First-principles data

* La₄Rh₃ (I4̄3d): r2SCAN CIELAB lightness L* 79, CIELAB a* -1, CIE b* 1, C* (CIELAB color) 1
* Ca₂ZnWN₄ (Pmn2₁): r2SCAN (remark: signs depend on the cell's orientation) r33 Pockels coefficient 1.98 pm/V, r23 Pockels coefficient -1.00 pm/V, r42 Pockels coefficient -0.61 pm/V, r13 Pockels coefficient -0.49 pm/V, r51 Pockels coefficient -0.44 pm/V
* HgZn₂Se₃ (Cc), selenium vacancy (V_Se), 4a (0.14, 0.09, 0.4): DD-RSH-CAM (2+/0) charge transition level above the VBM 0.93 eV, (2+/0) charge transition level below the CBM 0.95 eV
* Ir₄Si₅(001) contact on MgBr₂(0001): r2SCAN+rVV10 with HSE06 band edges (remark: this method failed a lab check: a barrier's change between two metals on one substrate) φBn 1.73 eV, φBp 3.73 eV
* non-crystalline silicon aluminum calcium germanium oxide (Si₀.₆₃Al₀.₁₇Ca₀.₁Ge₀.₁O₁.₈₁₅): r2SCAN+rVV10 (remark: a learned potential made the glass; this method failed its lab check; its conductivities tend to be low) κAF at 100 K 0.433 W/(m·K), κAF at 150 K 0.589 W/(m·K), κAF at 200 K 0.695 W/(m·K), κAF at 250 K 0.771 W/(m·K), κAF at 400 K 0.906 W/(m·K), κAF at 500 K 0.955 W/(m·K)
* Pt7InP2 (I4/mmm): r2SCAN ΔHf -0.4 eV atom⁻¹
* non-crystalline Hf₂Si₂N₂O₅, silver at the silicon position (Ag_Si), averaged over sites: r2SCAN (remark: the same calculation in HSE06 failed its lab check in oxides; a learned potential made the glass) (0/−) charge transition level above the VBM 0.80 eV, (−/2−) charge transition level above the VBM 1.42 eV, (2−/3−) charge transition level above the VBM 1.58 eV, (0/2−) charge transition level above the VBM 1.11 eV, (−/3−) charge transition level above the VBM 1.50 eV
* Zr5As2Te4 (R-3m): r2SCAN+rVV10 average volume of zirconium atoms by Bader partitioning 15.3 Å3, average volume of arsenic atoms by Bader partitioning 26.1 Å3, average volume of tellurium atoms by Bader partitioning 34.9 Å3
* Li₂SrSiSe₄ (I4̄2m): r2SCAN total magnetic moment per atom 0.0 Bohr magnetons per atom
* Ba3Ir2Zn7 (I4/mmm): r2SCAN λ_dip (reflectance) 610 nm, reflectance at the dip 30 %
* LaIr₄B₄ (P4₂/n): HSE06 + spin-orbit coupling undoped Seebeck coefficient at 300 K 5 μV K⁻¹, undoped Seebeck coefficient at 600 K 8 μV K⁻¹, undoped Seebeck coefficient at 900 K 13 μV K⁻¹
* KNi₂Se₃ (R3̄m): r2SCAN Vzz at the K nucleus -1.17 ×10²¹ V/m², electric field gradient asymmetry η at the potassium nucleus 0.00, unsigned quadrupole coupling constant (QCC) of K 1.71 MHz, highest NQR transition frequency for K 0.854 MHz, Vzz at the Se nucleus -7.57 ×10²¹ V/m², electric field gradient asymmetry η at the selenium nucleus 0.54
* NaLa₂(CO₃)₃F (P6̄m2): r2SCAN heat capacity per unit mass at constant volume and 298 K 0.528 J/(g K)
* YB₁₂(100) contact on Si(100): r2SCAN+rVV10 with HSE06 band edges (remark: this method failed a lab check: a barrier's change between two metals on one substrate) φBn 0.646 eV, φBp 0.470 eV
* Fe₃Pt₂Ni₅ (P3m1): MACE-MPA-0 (machine-learned potential) ΔHf 0.0 eV atom⁻¹
* CaCe2Se4 (I-42d): r2SCAN+rVV10 shifted to the HSE06 gap calculated absorption threshold measured from the band-gap energy 0.02 eV, direct absorption onset at α = 10 μm⁻¹ 3.82 eV, direct-transition absorption coefficient α(589 nm) 0.00 per μm, ideal solar cell efficiency η (thickness L = 0.5 μm, direct absorption) 7.7 %
* Rh2O3(II)-type In₂O₃, oxygen vacancy (V_O), 4c site at fractional coordinates (0, 0.96, 0.25), growth optimized for forming this defect: r2SCAN with HSE06 band edges (remark: further charges may be stable) formation energy for EF in the middle of the band gap -1.73 eV
* Sc₃O₃(PO₄) (R3m), free carriers (electrons): HSE06 + spin-orbit coupling Seebeck coefficient (1e+18 cm⁻³ doping, 600 K) -796 μV K⁻¹, Seebeck coefficient (1e+19 cm⁻³ doping, 600 K) -598 μV K⁻¹, Seebeck coefficient (1e+20 cm⁻³ doping, 600 K) -399 μV K⁻¹, Seebeck coefficient (1e+21 cm⁻³ doping, 600 K) -196 μV K⁻¹
* LiInTe₂ (P3̄m1), ε_[112̄0] = +1.5%, uniaxial: PET-OMat-S (machine-learned potential) lowest optical phonon frequency at Γ (imaginary shown as negative) 74.43 cm-1
* CaCo₂Si₂ (I4/mmm), ε_[110] = +2%, uniaxial: HSE06 lowest optical phonon frequency at Γ (imaginary shown as negative) 204.8 cm-1
* Sr₂AgIn₃Sn₄ (P4̄m2): r2SCAN Sn 5s orbital occupancy per atom 1.4, Sn 5s-band center vs. EF (occupied states) -7.43 eV, Sn 5p orbital occupancy per atom 3.0, Sn 5p-band center vs. EF (occupied states) -2.90 eV
* RbNp₃O₉ (Pm): r2SCAN total ms (with SOC) 1.78 μB per formula unit
* C₂N₃S₃ (P2₁/c): r2SCAN+rVV10 second-order elastic constant C44 4.3 GPa, second-order elastic constant C55 14.2 GPa, second-order elastic constant C66 7.9 GPa, second-order elastic constant C15 -5.9 GPa, second-order elastic constant C25 3.8 GPa, second-order elastic constant C35 -1.7 GPa
* AgMgPO₄ (I4̄): r2SCAN second-order elastic constant C16 0.8 GPa
* Mg₂ZrSe₄ (Cmmm): HSE06 calculated energy gap 1.5 eV
* In₂HfI₂Br₄ (C2/m): r2SCAN+rVV10 atomic volume 34 Å³/atom
* tau-MnAl, Si at infinite dilution: r2SCAN (remark: it replaces Al) ΔH_soln (at solute saturation) 0.12 eV, solute-induced volume change -4.3 Å³ per solute atom
* PbMgSn2Te4 (Cmmm): TM atomic volume 30 Å³/atom
* Cs₃SbBr₇ (P4/mbm): r2SCAN+rVV10 Cs 5p orbital occupancy per atom 6.0, VBM-referenced center of mass of the occupied Cs 5p partial DOS -7.40 eV, Sb 5s orbital occupancy per atom 1.7, VBM-referenced center of mass of the occupied Sb 5s partial DOS -8.95 eV, Sb 5p orbital occupancy per atom 2.2, Br 4p orbital occupancy per atom 5.5
* NbSe₂ (R3̄m): rVV10 atomic volume 23 Å³/atom; vs observed: NbSe2 (P-6m2): volume = 21.56 Å³/atom (diffraction)
* La4Ti3O12 (R-3), interstitial Ni: r2SCAN, against HSE06's band edges position of the defect's donor level below E_CBM 0.83 eV, deepest defect level measured from the nearest band edge 1.77 eV
* La2Be2O5 (C2/c): r2SCAN effective mass of holes at an angle of 5° to [101] 0.78 mₑ, effective mass of holes at an angle of 4° to [101̄] 2.2 mₑ, hole effective mass along the b axis 10 mₑ